At the r2SCAN+rVV10 level, BiSn3Se4Br (Cm, #8) shows a mean atomic volume of 30 Å^3/atom.

According to PET-OMat-S (machine-learned potential), ordered Hf0.5Ti0.5Si2 (F222, #22) has a lowest ω_opt(Γ) (< 0 if imaginary) of 152.4 cm-1.

According to r2SCAN+D4, C2H6O2Se (C2/c, #15) has a formation energy per atom of -0.3 eV/atom.

According to LDA, FeSe (ferrous selenide) (P4/nmm, #129) (remark: doubtful) has a mean atomic volume of 17 Å^3/atom. When FeSe (P4/nmm) is measured, the volume is 19.65 Å³/atom (293 K, diffraction).

At the PBE level, ZrMnAs (Pnma) shows a maximum atom-resolved spin moment of 2.250 μ_B.

According to PBE+D3, cubic boron nitride (+1% biaxial strain in the (110) plane) has a hole eff. mass (directional harmonic avg.) of 0.523 m_e, an elastic strain energy of 3.483 meV per atom and an avg. in-plane stress (+ = tension) of 9.748 GPa.

According to LDA, zircon-type ZrSiO4 has a theoretical minimum direct energy gap of 5.058 eV.

At the r2SCAN level, NaBaTiNbO6 (R3m, #160) shows a mean atomic volume of 13 Å^3/atom.

At the HSE06 level, Cs3Cd2Cl7 (I4/mmm, #139) shows a theoretical smallest direct band-gap energy E_g,dir of 4.40 eV.

According to HSE06, CaPr2S4 (I-42d) has a ρ of 4.69 g/cm3 and an energy above the convex hull of competing phases of 13 meV per atom.

According to r2SCAN, KMoF4 (Fdd2, #43) has a largest atom-resolved magnetic moment of 1.56 μ_B, a magnetisation μ_0M of 0.00 T and an energy of the lowest non-ferromagnetic order relative to the ferromagnetic state of -26 meV per magnetic atom.

At the PBE level, zincite (zinc(II) oxide) shows a hole eff. mass (directional harmonic avg.) of 0.436 m_e. As measured, it has a hole mass of 0.59 m_e (overall value).

At the vdW-DF-cx level, Ge5Te4I2 (Cm, #8) shows a mean atomic volume of 29 Å^3/atom.

According to r2SCAN, wakefieldite (yttrium orthovanadate) has a high-frequency relative permittivity of 3.98.

At the r2SCAN level, ThRhIn (Pnma, #62) shows a compression modulus of 108 GPa.

At the LDA level, GeCo(110) surface (Pm-3m, #221) (10.4 Å film) (remark: doubtful) shows a vacuum work function of 4.9 eV.